Values from experiment

## LaAlO3 (Pm-3m, Z = 1, diffraction)
Measured results
cell volume V: 54.01 Å³, or 10.80 Å³ per atom

## Mo2CoB2 (Immm, 10 atoms per cell, powder XRD)
Measured results
cell volume V: 102.5 Å³, or 10.25 Å³ per atom

## Sc (hcp, P63/mmc, 2 atoms per cell, 298 K)
Measured results
cell volume V: 50.01 Å³, or 25.00 Å³ per atom

## ZrTi2O (Cmmm, Z = 4, diffraction)
Measured results
cell volume V: 240.7 Å³, or 15.04 Å³ per atom

## AlN (P63mc, Z = 2, diffraction)
Measured results
cell volume V: 41.71 Å³, or 10.43 Å³ per atom

## Ba2In2Se5 (Pbca, 72 atoms per cell, diffraction)
Measured results
cell volume V: 2201 Å³, or 30.57 Å³ per atom

## PaPt3 (P63/mmc, 8 atoms per cell, powder, Debye-Scherrer X-ray diffraction)
Measured results
cell volume V: 139.7 Å³, or 17.46 Å³ per atom

## C7H4BrNO (P-1, 28 atoms per cell, 153 K, diffraction)
Measured results
cell volume V: 312.9 Å³, or 11.17 Å³ per atom